Simulation summary

formula & symmetry & system & theory & remark & result & measured \\
\hline
HgCdSeS & R3m & - & r²SCAN+rVV10 & - & avg. Bader vol. (Hg) 26.1 Å³; avg. Bader vol. (Cd) 21.4 Å³; avg. Bader vol. (Se) 30.8 Å³; avg. Bader vol. (S) 29.5 Å³ & - \\
La₃Si & Pnma, no. 62 & (011) face & GGA-PBEsol & - & work function Φ 2.7 eV & - \\
ZnBeTe₂ & Pmn2₁, no. 31 & antisite Be on the Zn sublattice (Be(Zn)), Δμ at the growth limit of lowest defect ΔHf & r²SCAN+rVV10 with HSE06 band edges & - & formation energy E_f of the defect with charge 0 for a Fermi level at the top of the valence band -0.03 eV & - \\
Na₆PdF₈ & Fm3̄m, no. 225 & - & r²SCAN & - & mean atomic spin moment of palladium including its induced spin density 2 μB & - \\
In₀.₄₈Zn₀.₂₆Zr₀.₂₆O₁.₅ glass & - & - & r²SCAN+rVV10 & a learned potential made the glass; this method failed its lab check; its conductivities tend to be low & Allen-Feldman thermal conductivity at 300 K 0.847 W m⁻¹ K⁻¹; thermal diffusivity a (T = 300 K) 0.336 mm²/s & - \\
Cs₂GeTe₄ & Pnma, no. 62 & - & Boltzmann equation in r²SCAN & - & wave-like tunneling fraction of the lattice thermal conductivity at 300 K from the Boltzmann transport equation with r2SCAN 26.82 %; ratio of largest to smallest principal lattice thermal conductivity at 300 K from the phonon Boltzmann equation at the r²SCAN level 2.02; lattice contribution to the thermal conductivity along the least conducting axis at 300 K, calculated by solving the BTE with the r²SCAN functional 0.23 W m⁻¹ K⁻¹; mean fractional phonon linewidth at T = 300 K from r²SCAN Boltzmann transport calculations 3.87 %; average κL (r2SCAN, 300 K) 0.338 W m⁻¹ K⁻¹ & - \\
SrCu₂SiSSe₃ & P1, no. 1 & - & GGA-PBEsol & - & lowest optical-branch frequency at the BZ center (negative for an imaginary mode) 30.15 cm-1 & - \\
Cc Cu2SiS3(010) on I4/mcm Ba3SiO5(112) & - & - & r²SCAN+rVV10 & - & ideal work of separation 0.93 J/m²; shortest nearest-neighbor distance across the interface 1.62 Å; interface dipole potential step ΔV 2.21 eV & - \\
ordered Cs₀.₅Li₀.₅NH₂ & P6₂22, no. 180 & - & r²SCAN & - & nearest-neighbour N–H distance 1.02 Å; nearest-neighbour Li–N distance 2.10 Å; nearest-neighbour Cs–N distance 3.39 Å & - \\
Rb₂CaPbBi₂ & Ibam, no. 72 & - & r²SCAN+rVV10 & - & n(Rb 4p) per atom summed over filled states 6.0; band center ε_4p − E_VBM of occupied Rb states -12.76 eV; n(Pb 6s) per atom summed over filled states 1.9; band center ε_6s − E_VBM of occupied Pb states -8.26 eV; n(Pb 6p) per atom summed over filled states 2.2; n(Bi 6s) per atom summed over filled states 1.8 & - \\
Rh₂Cu₃Ni₃Pd₄ & I4/mmm, no. 139 & - & PBEsol+DMFT & - & largest screened d-shell local moment in the paramagnetic phase 0.625 μB; largest instantaneous d-electron local moment 1.266 μB & - \\
Mn₃Pd & P6₃/mmc, no. 194 & double counting: fixed, kelvin: 600 & PBEsol+DMFT at 600 K with a fixed double counting & - & percentage of magnetic-ion-derived states at the poorer edge of the DMFT gap Eg, reported as 0 if Eg is zero or set by a wide band 0.00 %; DMFT average long-lived local moment per Mn atom 3.70 μB & - \\
AgCuHgGeTe₄ & I4̄, no. 82 & (101) face, half a layer of Te termination above Ag & r²SCAN+rVV10 & - & work function Φ 5.2 eV & - \\
ordered Cd₀.₅Zn₀.₅Te & P3m1, no. 156 & - & r²SCAN+rVV10 & without LO-TO splitting & ω_max(Γ) 176 cm-1 & - \\
ordered Rb₀.₂₅K₀.₅Na₀.₂₅H & Cmcm, no. 63 & - & r²SCAN with spin–orbit coupling & - & r2SCAN-calculated gap including spin-orbit effects 3.73 eV & - \\
Cd₅ZnSe₃Te₃ & P3m1, no. 156 & neutral antisite Se on the Te sublattice (Se(Te)) (site 1 of 3), supercell of 36 atoms & HSE & - & avg. 1NN radial relaxation around the defect (+ outward, − inward) -0.136 Å; displacement d_max of the most displaced host atom 0.137 Å & - \\
Sn₂P₂Se₆ & P2₁/c, no. 14 & - & HSE06 with spin–orbit coupling & - & relaxation-time-normalized electrical conductivity of the undoped crystal along its most conductive axis at 900 K 0.00076 ×10¹⁸ per Ω m s; electrical conductivity divided by relaxation time (undoped, second-best conducting axis, 900 K) 0.00021 ×10¹⁸ per Ω m s; undoped σ/τ along the least conducting axis at 900 K 0.00020 ×10¹⁸ per Ω m s & - \\
HfZr2Co9 & R-3m & - & r²SCAN+DMFT at 600 K with a fixed double counting & - & resistivity change with the assumed scattering rate scaled by 0.1 65 % & - \\
CaNiₓFe₁₋ₓSi₂O₆ (x = 0.25) & C2/c, no. 15 & random substitutional alloy & r²SCAN+U & - & mean nearest-neighbor Ni–O bond distance 2.09 Å; mean nearest-neighbor Fe–O bond distance 2.13 Å & - \\
chalcopyrite ZnSiSb₂ & - & (001) face, half a layer of Sb termination above ZnSi & r²SCAN+rVV10 & - & outward shift δz of outer Sb atoms with respect to mid-slab 0.16 Å & - \\
CaMn₂Bi₂ & P2₁/m, no. 11 & - & PBEsol+SOC & not the ground state & N(E) within ~0.2 eV of EF 0.682 states/eV per atom; maximum local spin moment 3.424 μB; maximum absolute local orbital moment 0.070 μB & CaMn2Bi2 (trigonal CaAl2Si2-type, P-3m1): ordered moment = 3.85 μB (for Mn, neutron diffraction) \\
Fr2CuI4 & P21/m & - & r²SCAN+rVV10 & - & magnitude of the Cu spin magnetic moment with spin-orbit coupling 0.22 μB & - \\
MgPdPtCu & Pmmm, no. 47 & - & r²SCAN & - & enthalpy of formation -0.5 eV/atom & - \\
Ca₂Ir₂Zn₃Sn & Cm, no. 8 & 119Sn Mössbauer spectrum & r²SCAN & - & Sn isomer shift relative to CaSnO₃ or SnO₂ 1.80 mm/s; quadrupole splitting ΔEQ of Sn -0.57 mm/s; electric field gradient (EFG) Vzz at tin nuclei 6.33 ×10²¹ V/m²; Sn quadrupolar asymmetry parameter ηQ 0.77 & - \\